Calculated properties

According to r²SCAN, LiCaSi₂ (Pnma) has an energy above hull of 0.0 meV/atom, a cohesive energy of 3.70 eV/atom, a states at Fermi level of 0.35 per eV per atom, an unenhanced Sommerfeld coefficient of 3.28 mJ/(mol K²) and a density of 2.13 g/cm³.
At the r²SCAN level, KCu₆P₂ (P4/mmm) shows an energy above hull of 21 meV/atom, a cohesive energy of 3.63 eV/atom, a states at Fermi level of 0.33 per eV per atom, an unenhanced Sommerfeld coefficient of 7.11 mJ/(mol K²) and a density of 5.46 g/cm³.
According to PBEsol+DMFT, Ba2TiNbO6 (P4/mmm) has an electronic heat capacity coefficient γ of 9.27 mJ/(mol K²).
According to PBEsol+DMFT, the (110) surface plane of VMoFe₂ (P4/mmm) (3.9 Å thin film) has an electronic heat capacity coefficient γ of 18.884 mJ/(mol K²).
At the r²SCAN level, CeB₂C (R3̄m) shows an isochoric heat capacity (50 K) of 9.2 J/(mol K), an isochoric heat capacity (100 K) of 24.4 J/(mol K), an isochoric heat capacity (200 K) of 49.6 J/(mol K), an isochoric heat capacity (298 K) of 65.6 J/(mol K), an isochoric heat capacity (600 K) of 86.4 J/(mol K) and an isochoric heat capacity (1000 K) of 94.4 J/(mol K).
According to r²SCAN, Zr₂NbRu₅Si₂ (P4/mbm) has an energy above hull of 0.0 meV/atom, a cohesive energy of 6.59 eV/atom, a states at Fermi level of 0.46 per eV per atom, an unenhanced Sommerfeld coefficient of 10.7 mJ/(mol K²) and a density of 8.99 g/cm³.
According to PET-OMAD-S (machine-learned potential), Pt₂MgGa (P4/mmm) has a lowest optical phonon at the zone centre (negative if imaginary) of 64.38 cm⁻¹, a mean linear thermal expansion coefficient at 300 K of 12.92 10⁻⁶/K, a mean Grüneisen parameter at 300 K of 2.196, a heat capacity at constant pressure at 300 K of 96.88 J/(mol K) and an entropy at 298.15 K of 145.68 J/(mol K).
According to r²SCAN, CuPdAsO6 (P-31c) has an energy above hull of 81 meV/atom, a cohesive energy of 3.85 eV/atom, a states at Fermi level of 0.30 per eV per atom, an unenhanced Sommerfeld coefficient of 6.39 mJ/(mol K²) and a density of 6.32 g/cm³.
According to r²SCAN, Li₂YScAg₂In₂ (P4̄m2) has an energy above hull of 6 meV/atom, a cohesive energy of 3.16 eV/atom, a states at Fermi level of 0.17 per eV per atom, an unenhanced Sommerfeld coefficient of 3.28 mJ/(mol K²) and a density of 6.37 g/cm³.
At the r²SCAN level, CsBO₂ (R3̄c) shows an isochoric heat capacity (50 K) of 28.8 J/(mol K), an isochoric heat capacity (100 K) of 43.2 J/(mol K), an isochoric heat capacity (200 K) of 56.4 J/(mol K), an isochoric heat capacity (298 K) of 66.4 J/(mol K), an isochoric heat capacity (600 K) of 84.4 J/(mol K) and an isochoric heat capacity (1000 K) of 93.2 J/(mol K). Measurements on it find a heat capacity of 80.6 J/(mol K) (298.15 K, evaluated compilation).
At the PBEsol+DMFT level, NbFeNiGa (I4̄m2) shows an electronic heat capacity coefficient γ of 19.644 mJ/(mol K²).
According to r²SCAN, Sc2Zr3Fe2 (C2/m) has an energy above hull of 109 meV/atom, a cohesive energy of 4.91 eV/atom, a states at Fermi level of 0.80 per eV per atom, an unenhanced Sommerfeld coefficient of 13.23 mJ/(mol K²) and a density of 5.68 g/cm³.